DFT results

We ran DFT (r2SCAN) on a LaSb<sub>5</sub>O<sub>12</sub>(10-14) slab [R-3m] (terminated by half a plane of Sb over SbO) and found that its surface energy per unit area is 1.14 J m⁻².

When Mg<sub>7</sub>P<sub>2</sub>O<sub>16</sub>H<sub>8</sub> [P2<sub>1</sub>/c] is calculated with DFT (r2SCAN), the E above hull is 0.0 meV per atom, the E<sub>coh</sub> is 4.79 eV/atom and the crystal density is 2.83 g/cm^3.

When neutral V<sub>S</sub> in Y<sub>6</sub>Ge<sub>3</sub>S<sub>14</sub> [P3] (site 3d at 0.09 0.24 0.25, S-rich) is calculated with DFT (r2SCAN), the defect formation energy is 1.87 eV.

We ran DFT (PBEsol) on InGaNSb [P3m1] and found that its formation energy from the elements is 0.03 eV/atom.

We ran hybrid DFT (HSE06) on ordered MgSn<sub>0.5</sub>Si<sub>0.5</sub>P<sub>2</sub> [I-4] and found that its calculated direct gap E<sub>g</sub>^dir is 2.34 eV.

When ordered AlSb<sub>0.6</sub>As<sub>0.4</sub> [Cm] (+2.25% biaxial strain in the (001) plane, other dimensions held) is calculated with DFT (r2SCAN) (remark: without LO-TO splitting), the highest Γ-point phonon frequency is 331 cm^-1.

When Rh5Zn6 [Immm] is calculated with DFT (r2SCAN), the K<sub>0</sub> is 164 GPa.

We ran r2SCAN+rVV10 on InAuPtTe<sub>3</sub> [Cmcm] and found that its bare Drude plasma energy is 4.06 eV, its minimum unscreened ħω_p over polarizations is 3.54 eV, its ħω of the lowest plasmon is 15.74 eV, its LSPR quality factor −ε′/ε″ (λ = 633 nm) is 0.36, its fraction of incident sunlight absorbed by an opaque specimen is 36 % and its luminous transmittance T<sub>lum</sub> for a 10 nm thin film is 22 %.

We ran DFT (r2SCAN) on SnZnLa [P6<sub>3</sub>/mmc] and found that its Eliashberg coupling constant λ is 0.11, its percentage of the electron-phonon coupling constant λ from the three lowest branches is 13 %, its superconducting transition temperature is 0.00 K, its anisotropic superconducting transition temperature is 0.00 K, its renormalized Sommerfeld coefficient γ<sub>0</sub>(1 + λ<sub>ep</sub>) is 1.2 mJ/(K² mol of formula units) and its density of states at the Fermi level for both spins is 0.15 per eV per atom.

We ran DFT (r2SCAN) on CuPtRhHf [Pmmm] and found that its imaginary part of the interband dielectric function at 0.5 eV is 7.7, its imaginary part of the interband dielectric function at 0.75 eV is 9.6, its imaginary part of the interband dielectric function at 1 eV is 13, its imaginary part of the interband dielectric function at 1.25 eV is 17, its imaginary part of the interband dielectric function at 1.5 eV is 24 and its imaginary part of the interband dielectric function at 2 eV is 36.

We ran DFT (PBEsol) on InAlTi<sub>2</sub>N [P2/c] (2 + 2 superlattice) and found that its cell volume per atom is 15.1 Å³ per atom.

When CdMgSrAs<sub>2</sub>O<sub>8</sub> [R3] is calculated with DFT (r2SCAN) (remark: doubtful: the cell and its end members may not have kept one structure), the mixing enthalpy with respect to R-3 SrMg<sub>2</sub>As<sub>2</sub>O<sub>8</sub> and R-3 SrCd<sub>2</sub>As<sub>2</sub>O<sub>8</sub> is 21.88 meV per atom.

We ran vdW-DF3-opt2 on monoclinic perovskite bismuth manganite [C2/c] (remark: without LO-TO splitting) and found that its highest Γ-point phonon frequency is 523 cm^-1. When it is measured, the highest zone-centre phonon is 637.4 cm⁻¹ (300 K, Raman scattering).

We ran PBEsol+DMFT on NiSc<sub>5</sub> [C2/m] (at 4 GPa) and found that its calculated band gap is 0.00 eV.

When P<sub>S</sub>-Ti<sub>Mo</sub> in 2H-molybdenum disulphide is calculated with hybrid DFT (HSE06) (remark: shallow levels aren't counted), the highest stable charge state is -1 e.

When H<sub>i</sub> in silver selenite (Ag<sub>2</sub>SeO<sub>3</sub>) [P2<sub>1</sub>/c] (in equilibrium with the phases into which the crystal would decompose) is calculated with r2SCAN with HSE06 band edges (remark: further charges may be stable), the ΔE<sub>f</sub>(q = +1) with the Fermi energy at the VBM is -0.56 eV and the ΔE<sub>f</sub>(q = -1) with the Fermi energy at the VBM is 4.14 eV.

We ran DFT (r2SCAN) on an AlRhY<sub>4</sub>(100) slab [F-43m] (terminated by 2 Al over Y and, on the other side, terminated by 2 Rh over 2 Y) and found that its surface energy γ̄ (mean of top and bottom surfaces) is 1.27 J m⁻² and its directionally averaged mean tensile surface stress f is 0.6 N/m.

When NaK<sub>3</sub>Cs<sub>2</sub>Cl<sub>6</sub> [C2/m] is calculated with r2SCAN+rVV10, the b-axis hole mass m<sub>h</sub>,b is 11 m0, the m<sub>h</sub> at 18° to the (001) plane normal is 13 m0 and the hole mass 18° off the a-axis is 18 m0.

When YPd2In5 [Immm] is calculated with DFT (r2SCAN) (remark: metallic, and in good metals electrons carry most of the heat), the bulk/shear modulus ratio is 3.13, the speed of sound (longitudinal) is 3.84 km/s, the shear wave velocity is 1.82 km/s, the mean sound velocity v<sub>m</sub> is 2.05 km/s, the T<sub>Debye</sub> is 217 K and the κ<sub>L</sub>,min is 0.53 W/m·K.

We ran r2SCAN+rVV10 with HSE06 band edges on monolayer antimonene on Cr(110) (remark: this method failed a lab check: a barrier's change between two contacts, against spectra) and found that its φ<sub>Bn</sub> is 0.812 eV and its φ<sub>Bp</sub> is 0.657 eV.

When RhMnSe<sub>2</sub> [Pmm2] is calculated with r2SCAN+rVV10, the electric field gradient (EFG) V<sub>zz</sub> at manganese nuclei is 2.29 ×10²¹ V/m², the Mn quadrupolar asymmetry parameter η<sub>Q</sub> is 0.59, the Mn quadrupolar coupling magnitude is 18.3 MHz, the maximum manganese nuclear quadrupole resonance (NQR) frequency is 5.18 MHz, the electric field gradient (EFG) V<sub>zz</sub> at rhodium nuclei is 5.10 ×10²¹ V/m² and the Rh quadrupolar asymmetry parameter η<sub>Q</sub> is 0.20.

When BiSb3Te6 [R3m] (at 300 K) is calculated with r2SCAN+rVV10, the upper cut-off frequency enclosing 50% of the integrated spectral thermal conductivity κ(ω) for 100 nm grains is 33 cm^-1 and the upper cut-off frequency enclosing 90% of the integrated spectral thermal conductivity κ(ω) for 100 nm grains is 106 cm^-1.

We ran DFT (r2SCAN) on YMgCu2Ge2 [P-3m1] and found that its Ge quadrupolar coupling magnitude is 37.3 MHz and its maximum germanium nuclear quadrupole resonance (NQR) frequency is 6.22 MHz.

We ran hybrid DFT (HSE06) on RhGeF<sub>6</sub> [P-1] (remark: the magnetic order is undecided) and found that its largest atomic magnetic moment is 0.71 μ_B, its magnetization is 0.11 T and its energy gain of the FM state over the most stable alternative spin configuration is 0.0 meV per magnetic atom.

When C<sub>7</sub>H<sub>6</sub>O<sub>4</sub>S [P2<sub>1</sub>/c] is calculated with r2SCAN+rVV10 shifted to the HSE06 gap, the refractive index n (λ → ∞) is 1.81, the electronic contribution to the dielectric constant is 3.29, the refractive index n (λ = 589 nm) is 1.88, the birefringence in the long-wavelength limit is 0.460, the birefringence at a wavelength of 589 nm is 0.546 and the Abbe number (ν<sub>d</sub>) is 15.

We ran DFT (r2SCAN) on Pd<sub>2</sub>NiTi [P4/mmm] (at 3 GPa) and found that its lowest q = 0 optical phonon frequency ν<sub>opt</sub> (minus sign if imaginary) is 134.2 cm^-1.

When Co<sub>3</sub>Cu<sub>2</sub> [Fmmm] (at 5 GPa) is calculated with SevenNet-0 (machine-learned potential), the cell volume per atom is 11.0 Å³ per atom.

We ran DFT (r2SCAN) on CuBaP [P6<sub>3</sub>/mmc] and found that its L* is 70, its colour parameter a* is 2, its b* is 6 and its CIE 1976 a,b chroma is 7.

We ran DFT (r2SCAN) on Zr<sub>4</sub>InN<sub>3</sub> [P6<sub>3</sub>/mmc] and found that its Drude plasma frequency is 2.46 eV, its rms Fermi velocity ⟨v_F²⟩^(1/2) is 3.64 ×10⁵ m/s, its ρλ is 31.9 ×10⁻¹⁶ Ω m², its lowest Drude plasma frequency is 2.42 eV, its plasma frequency along the direction where it is highest is 2.55 eV and its ρ<sub>0λ</sub> along the best axis is 30.4 ×10⁻¹⁶ Ω m².

We ran r2SCAN+rVV10 with HSE06 band edges on the I4/mmm Ba<sub>2</sub>SnO<sub>4</sub>(001)/F-43m AlP(110) heterointerface and found that its band offset VBM(film) − VBM(substrate) is -0.875 eV and its band offset CBM(film) − CBM(substrate) is 1.28 eV.

When TeSe<sub>2</sub> [R-3m] is calculated with r2SCAN and r2SCAN+rVV10, the electronic contribution to the dielectric constant is 15.9, the ε<sub>ionic</sub> is 82.6, the refr. index is 3.99, the Δn is 1.887, the normal-incidence reflectance below the band gap is 0.359 and the α<sub>e</sub> is 18.2 Å³ per formula unit.

We ran r2SCAN+rVV10 on Bi<sub>5</sub>O<sub>7</sub>F [P-1] and found that its electric field gradient (EFG) V<sub>zz</sub> at fluorine nuclei is -2.81 ×10²¹ V/m² and its F quadrupolar asymmetry parameter η<sub>Q</sub> is 0.58.